Computed values

r-BN (R3m) was studied in r2SCAN+rVV10, where its hydrostatic pressure coefficient of the energy gap equals -66.2 meV/GPa, its calculated ∂Eg/∂(ln V) equals 2.36 eV, its calculated volume deformation potential of the minimum direct band gap equals -0.40 eV and its inverse volume compressibility equals 35.6 GPa. As measured, it has a bulk modulus of 33.4 GPa (rhombohedral, energy-dispersive XRD). As measured, BN (P63/mmc) has a pressure slope of the gap of -36 meV/GPa (for the indirect gap, from the optical absorption edge).
Hole carriers in orthorhombic HfSnS3 (Pnma) was studied in HSE06+SOC, where its thermoelectric power at 300 K and a carrier density of 1e+18 cm⁻³ equals 493 μV/K, its thermoelectric power at 300 K and a carrier density of 1e+19 cm⁻³ equals 297 μV/K, its thermoelectric power at 300 K and a carrier density of 1e+20 cm⁻³ equals 121 μV/K and its thermoelectric power at 300 K and a carrier density of 1e+21 cm⁻³ equals 30 μV/K.
SrCa3Se4 (Cmmm) was studied in r2SCAN+rVV10 and r2SCAN, where its valence-band Fröhlich constant equals 1.79, its E_bind of the hole polaron equals 56 meV, its polaron mass for holes equals 0.99 m_0 and its mean energy of the longitudinal polar phonons equals 31 meV.
triclinic La4Se7S (P1) was studied in r2SCAN+SOC (remark: The undoped crystal's own electrons and holes change the coefficient by 10 μV/K or more up to 10¹⁹ per cm³ at 600 K and up to 10¹⁹ at 900 K, and the second set's often at heavier doping and lower temperature too. Those values hang on the gap, and on giving electrons and holes the same relaxation time. r2SCAN usually makes a gap too narrow), where its Seebeck coefficient along the maximum-conductivity direction at zero doping and T = 300 K equals 501 μV/K, its Seebeck coefficient along the maximum-conductivity direction at zero doping and T = 600 K equals 315 μV/K, its Seebeck coefficient along the maximum-conductivity direction at zero doping and T = 900 K equals 251 μV/K, its undoped Seebeck coefficient along the second-best conducting direction at 300 K equals 101 μV/K, its undoped Seebeck coefficient along the second-best conducting direction at 600 K equals 150 μV/K and its undoped Seebeck coefficient along the second-best conducting direction at 900 K equals 135 μV/K.
hexagonal MnNiSi (P-62m) was studied in r2SCAN meta-GGA (remark: the magnetic order is undecided), where its magnetic moment per atom equals 1.09 μ_B/atom. Experiment gives MnNiSi (Pnma) a saturation moment per atom of 0.8733 μB (saturation magnetization).
Ti2PdGe2 (C2/m) was studied in r2SCAN meta-GGA, where its closest Ge–Ge contact distance equals 2.40 Å, its minimum Pd–Ge interatomic distance equals 2.40 Å and its minimum Ti–Ge interatomic distance equals 2.63 Å.
tetragonal K5Na(S2O6)2Cl2 (P4/mnc) was studied in r2SCAN meta-GGA, where its energy above the convex hull equals 18 meV atom⁻¹, its cohesive energy equals 4.09 eV per atom and its volumetric mass density equals 2.42 g cm⁻³.
monoclinic Ba3SrPa2O9 (C2) was studied in r2SCAN meta-GGA, where its electric field gradient (EFG) Vzz at strontium nuclei equals -3.84 ×10²¹ V/m², its EFG asymmetry parameter η at the Sr site equals 0.78, its magnitude of CQ(Sr) equals 28.3 MHz, its highest nuclear quadrupole resonance frequency of strontium equals 4.48 MHz, its electric field gradient (EFG) Vzz at protactinium nuclei equals 13.7 ×10²¹ V/m² and its EFG asymmetry parameter η at the Pa site equals 0.85.
cubic Rb2NaMoF6 (Fm-3m) was studied in r2SCAN+U, where its valence band effective density of states Nv at 300 K equals 2.1e+21 cm⁻³ and its spacing between the uppermost valence band and the next one of like spin equals 0.00 eV.
Within DFT-LDA, tetragonal YbPb (110) (P4/mmm) (12.5 Å film) (remark: 4f levels left out) is found to have a calculated band gap Eg of 0.00 eV.
rhombohedral Cs2NaIrF6 (R-3m) was studied in r2SCAN shifted to the HSE06 gap+SOC, where its photon energy at which the direct absorption coefficient reaches 1 μm⁻¹ equals 5.27 eV, its calculated absorption onset energy minus bandgap equals 0.84 eV, its photon energy at which the direct absorption coefficient reaches 10 μm⁻¹ equals 8.75 eV, its coefficient of direct absorption for 589 nm light equals 0.00 per μm and its photovoltaic efficiency limit of a 0.5 μm film from direct optical transitions equals 0.0 %.
Within r2SCAN meta-GGA, Zr2Co (I4/mcm) is found to have a Bader partial charge averaged over Zr sites of 0.89 e and a Bader partial charge averaged over Co sites of -1.78 e.
Within r2SCAN with HSE06 band edges, Fe3Si on 3C-SiC(001) (remark: this method failed its lab check) is found to have a φBn of 0.43 eV and a φBp of 1.79 eV.
A neutral Ag interstitial in Sr3NiAg (P-1) (30-atom cell) was studied in HSE06 hybrid DFT, where its density of states N(E) averaged over approximately EF ± 0.4 eV equals 0.638 states/eV per atom.
Within r2SCAN meta-GGA, rhombohedral Sc2InSe (R3m) is found to have a shear modulus of 39.9 GPa, a Young modulus of 101 GPa, a Poisson ratio (ν) of 0.27, a volumetric mass density of 5.22 g cm⁻³, an inverse volume compressibility of 72.3 GPa and an elastic anisotropy (universal index) of 0.26.
rhombohedral H6O2ICl (R3m) was studied in HSE06+D3, where its calculated band gap Eg equals 5.65 eV.
Within r2SCAN meta-GGA, tetragonal TiCuSiAs (P4/nmm) is found to have a magnitude of CQ(Cu) of 13.0 MHz, a highest nuclear quadrupole resonance frequency of copper of 6.52 MHz, an electric field gradient (EFG) Vzz at silicon nuclei of -3.70 ×10²¹ V/m², an EFG asymmetry parameter η at the Si site of 0.00, an electric field gradient (EFG) Vzz at arsenic nuclei of 11.8 ×10²¹ V/m² and an EFG asymmetry parameter η at the As site of 0.00.
orthorhombic AgHgSI (Pmma) was studied in r2SCAN+rVV10, where its VB1–VB2 splitting equals 0.00 eV.
Co2IrPt3 (Cmmm) was studied in r2SCAN meta-GGA, where its spontaneous magnetization equals 0.84 T and its spin polarization ratio at the Fermi level equals -9 %.
tetragonal CsTaN2 (I-42d) was studied in r2SCAN meta-GGA, where its calculated Eg (direct) equals 2.64 eV and its calculated band gap including spin-orbit coupling equals 2.52 eV. Measurements on CsTaN2 (Fd-3m) find a band gap of 2.2 eV (powder, diffuse reflectance).
Within r2SCAN+U+rVV10, TlCdCoCl5 (C2/c) is found to have an energy above the convex hull of 52 meV atom⁻¹, a volumetric mass density of 4.28 g cm⁻³ and a SOC-corrected formation energy of -1.142 eV per atom.
wolframite-type manganese molybdate was studied in r2SCAN meta-GGA, where its formation energy equals -2.21 eV per atom. As measured, MnMoO4 (C2/m) has a formation enthalpy of -284.8 kcal/mol, or -2.058 eV/atom (298 K, solution calorimetry).
tetragonal MoSi (P4/nmm) was studied in r2SCAN meta-GGA, where its L* (CIELAB colour) equals 78, its a* value equals 0.00, its CIE 1976 b* coordinate equals 4 and its C*ab equals 4.
Within r2SCAN+rVV10, orthorhombic Na2PbSnS4 (Pmn21) is found to have a minimum Sn–S interatomic distance of 2.39 Å, a minimum Pb–S interatomic distance of 2.63 Å and a minimum Na–S interatomic distance of 2.73 Å.